r²SCAN predicts that rhombohedral Li5O2F3 (space group R3m) has an atomic volume of 8.2 Å^3/atom.
GW (G₀W₀@PBE) predicts that antifluorite Li2Se (space group Fm-3m) (+2% biaxial strain in the (111) plane, other dimensions held) has a theoretical E_gap of 4.48 eV.
GGA-PBE gives cubic Fe3LiC (space group Pm-3m) a density of 5.78 g/cm^3, an energy relative to competing phases of 100 meV/atom, a cohesive energy of 4.74 eV/atom and a DOS(E_F) of 0.74 per eV per atom.
GGA-PBEsol gives tetragonal AlIn2NAs2 (space group I-4m2) an atomic volume of 21.7 Å^3/atom.
r²SCAN+rVV10 predicts that trigonal Hf4TeSe6S (space group P3m1) has a bulk modulus B of 32 GPa.
GGA-PBEsol gives trigonal AuYSiH (space group P-3m1) an electron-phonon resistivity at 300 K of 35.2 μΩ·cm.
PET-OMat-S (machine-learned potential) predicts that cubic CuLi2Sb (space group F-43m) has an isotropic aggregate V_P of 4.190 km/s, a v_t (polycrystal) of 2.341 km/s and a Θ_D (elastic) of 308.5 K.
r²SCAN+U gives cubic FeBa2SbO6 (space group Fm-3m) a net magnetic moment μ of 0.00 μB per atom.
GGA-PBEsol gives wurtzite zinc sulfide (space group P63mc) (16 GPa) an atomic volume of 16.6 Å^3/atom. Experiment gives ZnS (P63mc) at ambient pressure a volume of 19.81 Å³/atom (diffraction).
GGA-PBEsol predicts that Ga4AsSb3 (space group Amm2) has a theoretical E_gap of 0.00 eV. Measurements on GaAs0.25Sb0.75 (alloy, F-43m) find a band gap of 0.68 eV (polycrystal, 300 K, optical).
Boltzmann equation in PET-MAD, on a structure that the potential relaxed and DFT didn't predicts that monoclinic Pt2MgCaO6 (space group C2/m) (temperature: 300) has an isotropic average of the lattice thermal conductivity κ_l at 300 K from MLP-based BTE calculations of 13.86 W m⁻¹ K⁻¹, a MLIP-BTE lattice thermal conductivity κ_L in the best-conducting direction at 300 K of 18.85 W m⁻¹ K⁻¹, a lattice thermal conductivity along the least conductive direction at 300 K (BTE, machine-learned potential) of 4.30 W m⁻¹ K⁻¹, a κ_L,max/κ_L,min at 300 K (MLIP, BTE) of 4.39, an isotopically pure mean κ_L at 300 K (MLIP, BTE) of 14.02 W m⁻¹ K⁻¹ and an avg. phonon linewidth/frequency (300 K, BTE, ML potential) of 1.1 %.
r²SCAN predicts that delta-aluminum oxyhydroxide (space group Pmn21) has an ε_∞ of 3.01, a frequency of the lowest Γ-point optical mode of 286 1/cm, a highest zone-centre vibrational frequency including the LO shift of 2934 1/cm and an average frequency of the IR-active modes of 447 1/cm.
HSE06 predicts that tetragonal MgCaLi2N2 (space group I-42d) has a theoretical E_gap of 3.34 eV.
MACE-MPA-0 (machine-learned potential) predicts that hexagonal AlInCO (space group P63mc) has a shear modulus (VRH average) of 66.12 GPa, a Young's modulus E in the Hill approximation of 174.6 GPa, an elastic constant C11 of 271.5 GPa, an elastic constant C12 of 116.1 GPa, an elastic constant C13 of 93.64 GPa and an elastic constant C33 of 305.2 GPa.
r²SCAN predicts that anti-CdI2-type tantalum hemicarbide (+3% strain along [0001], no Poisson relaxation) (remark: doubtful) has an average electron speed at the Fermi level of 4.285 10⁵ m/s.
r²SCAN predicts that InIr3S5 (space group Pmn21) has a density of 9.19 g/cm^3, an energy relative to competing phases of 123 meV/atom and a cohesive energy of 4.70 eV/atom.